Sc2ZrN [P63/mmc], point defect Vac_N (q = 0) / r2SCAN / change of the net moment by a vacancy: 1.16 μB
NiRh3Ga [Cmcm] / r2SCAN / states at the Fermi level per eV per atom of its element (Ni 3d): 0.83 / states at the Fermi level per eV per atom of its element (Rh 4d): 1.22 / states at the Fermi level per eV per atom of its element (Ga 4s): 0.039 / states at the Fermi level per eV per atom of its element (Ga 4p): 0.14
MnTe2 [P-3m1], constrained to the VTe2 lattice / LDA (VWN) / density of states within about 0.2 eV of the Fermi level: 0.733 states/eV per atom / mean Fermi velocity: 3.808 10⁵ m/s / spin polarisation near the Fermi level: -11.45 % / largest spin moment on one atom: 2.976 μB; vs observed: unstrained MnTe2 (pyrite, Pa-3): ordered moment = 5 μB (for Mn)
Ni2Pt [C2/m] / r2SCAN with spin–orbit coupling / magnetic anisotropy constant: 4.14 MJ/m³ / magnetic anisotropy energy: 0.48 meV per magnetic atom / magnetic anisotropy field: 16 T / magnetic hardness parameter: 3.60 / bound on the energy product: 80 kJ/m³ / spin magnetisation: 0.63 T
CaSnV2O8 [C2/m] / r2SCAN / mean phonon frequency (Ca): 191 cm-1 / mean phonon frequency (Sn): 201 cm-1 / mean phonon frequency (V): 422 cm-1 / mean phonon frequency (O): 445 cm-1
HoCr4Al8 [I4/mmm] / r2SCAN (remark: metallic, and in good metals electrons carry most of the heat) / bulk over shear modulus: 1.14 / longitudinal sound speed: 6.77 km/s / transverse sound speed: 4.31 km/s / mean sound speed: 4.74 km/s / Debye temperature: 558 K / minimum lattice thermal conductivity: 1.3 W/(m K)
C8H20N2O10 [P21/c] / r2SCAN+rVV10 / energy above hull: 130 meV/atom / cohesive energy: 4.36 eV/atom / density: 1.54 g/cm³
Fe3Ni12Rh [P4/mmm] / r2SCAN / field gradient Vzz (Rh): -1.25 ×10²¹ V/m² / field gradient's asymmetry (Rh): 0.00
TlSrLaCl6 [P-31c] / r2SCAN+rVV10 / quadrupole coupling size (Cl): 5.68 MHz / highest NQR line (Cl): 2.93 MHz
Li4NdHo3Se8 [R-3m] / r2SCAN / electron mass (in the ab plane): 0.45 m_e / electron mass (along c): 0.61 m_e
Y(SeH)Se [Pmn21] / r2SCAN+rVV10 / electron mass within layers: 0.71 m_e / electron density of states mass: 1.8 m_e / effective density of conduction states at 300 K: 6e+19 per cm³ / distance to the next conduction band: 0.00 eV / hole mass: 0.92 m_e / hole mass within layers: 1.3 m_e
Ge(SeO3)2 [P21/c] / HSE06 / calculated band gap: 5.8 eV; vs observed: band gap = 5.27 eV (powder, optical diffuse reflectance)
MgSnO3 [Pnma] / r2SCAN / electron density of states mass: 0.31 m_e / effective density of conduction states at 300 K: 4.4e+18 per cm³ / distance to the next conduction band: 2.61 eV / hole mass: 3.9 m_e / hole density of states mass: 12 m_e / effective density of valence states at 300 K: 1.1e+21 per cm³
a-Al2O3 covered by crystalline CuRu, with 2 interfacial O atoms per nm² / r2SCAN with HSE06 band edges (remark: a learned potential made the glass; doubtful) / hole barrier: 3.315 eV
KZnInF6 [P-31c] / HSE06 / calculated band gap: 6.8 eV
K4Np3TiS8 [R-3m] / r2SCAN+rVV10 / states at Fermi level with spin-orbit coupling: 0.15 per eV per atom